DFT results

r2SCAN+rVV10 gives Lu<sub>2</sub>CAt<sub>2</sub> (P-3m1) an energy above the hull (EAH) of 0.0 meV/atom, a density ρ of 9.78 g cm⁻³, a spin-orbit-corrected formation energy per atom of -0.875 eV atom⁻¹ and a density of states at the Fermi level with spin-orbit coupling of 0.15 per eV per atom.
r2SCAN+DMFT at 600 K with a fixed double counting, paramagnetic gives Fe2MnSn (Cmcm) (double counting: fixed, bands: r2scan, kelvin: 600) a DMFT-calculated electronic gap of the paramagnet of 0.0 eV, a largest dynamically screened local magnetic moment along a single axis in the paramagnetic phase (DMFT) of 2.93 μB and a maximum instantaneous local moment along a single axis (DMFT) of 3.26 μB.
r2SCAN+rVV10 gives K<sub>2</sub>CeAcSe<sub>4</sub> (P2/m) a mean atoms-in-molecules (AIM) charge on K of 0.80 e, a mean atoms-in-molecules (AIM) charge on Ce of 1.83 e, a mean atoms-in-molecules (AIM) charge on Ac of 1.99 e and a mean atoms-in-molecules (AIM) charge on Se of -1.36 e.
HSE06 gives Cu<sub>3</sub>Sn (P6<sub>3</sub>/mmc) ((0001) biaxial strain, ε = -1%) an avg. in-plane stress (+ = tension) of -1.814 GPa.
r2SCAN predicts that amorphous Si52La43Ti5 oxynitride with 38% N (remark: a learned potential made the glass) has an energy of formation per atom of -2.558 eV atom⁻¹.
r2SCAN predicts that Zn<sub>3</sub>Be<sub>13</sub>O<sub>16</sub> (I-43m) has a total magnetic moment per atom of 0.00 μB/atom.
PBEsol gives a (221) slab of TiZn<sub>2</sub>Ge (P4/mmm) an E<sub>vac</sub> − E<sub>F</sub> of 4.27 eV.
r2SCAN predicts that Zr<sub>3</sub>Pd<sub>3</sub>Sb<sub>4</sub> (I-43d) has an electron effective mass m* of 0.47 m_0.
r2SCAN predicts that VPd5P (P4/mmm) has a mean atoms-in-molecules (AIM) charge on V of 1.26 e, a mean atoms-in-molecules (AIM) charge on Pd of -0.26 e and a mean atoms-in-molecules (AIM) charge on P of 0.04 e.
r2SCAN+rVV10 predicts that Ca<sub>3</sub>Mg<sub>2</sub>Cu<sub>2</sub>Sb<sub>4</sub> (P-3m1) (temp. 300 K) has a lattice thermal conductivity along the a axis of 3.8 W/mK, a lattice thermal conductivity κ<sub>l</sub> in the b direction of 3.8 W/mK and a lattice thermal conductivity along the c axis of 1.6 W/mK.
r2SCAN+rVV10 predicts that CsOsRe<sub>2</sub>Se<sub>4</sub>Cl<sub>3</sub> (Cc) has a total magnetic moment per atom of 0.00 μB/atom.
HSE06@PBE gives lanthanum lutetium oxide (P3m1) (under 3 GPa) a calculated energy gap of 6.06 eV. In experiments on LaLuO3 (Pnma), the optical gap is 5.6 eV (at an unstated temperature, on a single crystal).
r2SCAN+rVV10 shifted to the HSE06 gap gives C10H10F6N2Ti (Ibam) an index of refraction along a at a wavelength of 589 nm of 1.61, a refractive index n along [010] at λ = 589 nm of 1.97 and an index of refraction for c-polarized light (589 nm) of 1.85.
r2SCAN+D3(BJ) predicts that MgH<sub>4</sub>O<sub>2</sub>Cl<sub>2</sub> (C2/m) has a lowest zone-center optical phonon frequency (negative if imaginary) of 36.00 cm^-1, an ε<sub>∞</sub> (isotropic average) of 2.514 and a direction-averaged n(0) of 1.586.
r2SCAN predicts that CoAsP (P2<sub>1</sub>) has an electron effective mass in a direction tilted 9 degrees from the perpendicular to the ab plane of 0.65 m_0, an effective electron mass at 9° to the a direction of 0.99 m_0 and a m<sub>e</sub>* along b of 2.6 m_0.
r2SCAN gives V<sub>3</sub>Zn<sub>2</sub>C (P4<sub>1</sub>32) a stiffness coefficient c<sub>11</sub> of 342 GPa, a stiffness coefficient c<sub>12</sub> of 127 GPa and a stiffness coefficient c<sub>44</sub> of 138 GPa.
r2SCAN predicts that Li<sub>13</sub>P<sub>4</sub>N<sub>10</sub>Br<sub>3</sub> (Fm-3m) (remark: has imaginary modes) has a high-frequency relative permittivity of 3.58, a real part of the refractive index of 1.89, a birefringence δ of 0.000, a below-bandgap Fresnel reflectance of 0.095, an α<sub>e</sub> of 37.8 Å³ per formula unit and a highest polar LO phonon frequency of 1133 cm^-1.
HSE06 + SOC predicts that valence-band holes in AgAsSe<sub>3</sub>F<sub>6</sub> (C2/m) has a S (600 K, doping 1e+18 cm⁻³) of 730 μV K⁻¹, a S (600 K, doping 1e+19 cm⁻³) of 532 μV K⁻¹, a S (600 K, doping 1e+20 cm⁻³) of 334 μV K⁻¹ and a S (600 K, doping 1e+21 cm⁻³) of 140 μV K⁻¹.
HSE12s gives Au<sub>7</sub>Sn (Fm-3m) (using the Pt<sub>7</sub>Sn cell parameters) a density of states N(E) averaged over approximately E<sub>F</sub> ± 0.2 eV of 0.263 states/eV per atom.
r2SCAN with HSE06 band edges gives F<sub>i</sub> in lead fluoride sulfate (C2/c) (remark: further charges may be stable) an unpaired-spin count for q = 0 of 1 and an unpaired-spin count for q = -1 of 0.00.
r2SCAN+rVV10 gives V<sub>Cd</sub><sup>×</sup> in ordered Mg<sub>0.5</sub>Cd<sub>0.5</sub>Te (P-4m2) (in the cadmium-rich limit) a net magnetic moment change Δμ of 0.0 μB.
r2SCAN+rVV10 predicts that K2Sn3Cl8 (C2/m) has a chlorine 3p band centre (filled states only, valence band top at zero) of -2.47 eV.
r2SCAN gives Ag3Au2Sn (Fddd) a density of states at the Fermi level with spin-orbit coupling of 0.27 per eV per atom.
r2SCAN predicts that V<sub>8</sub>Mo (I4/mmm) has a number of 3d electrons per vanadium atom in filled states of 4.0, a DOS-weighted average of E − E<sub>F</sub> over occupied V 3d states of -1.45 eV, a number of 4d electrons per molybdenum atom in filled states of 5.5 and a DOS-weighted average of E − E<sub>F</sub> over occupied Mo 4d states of -2.20 eV.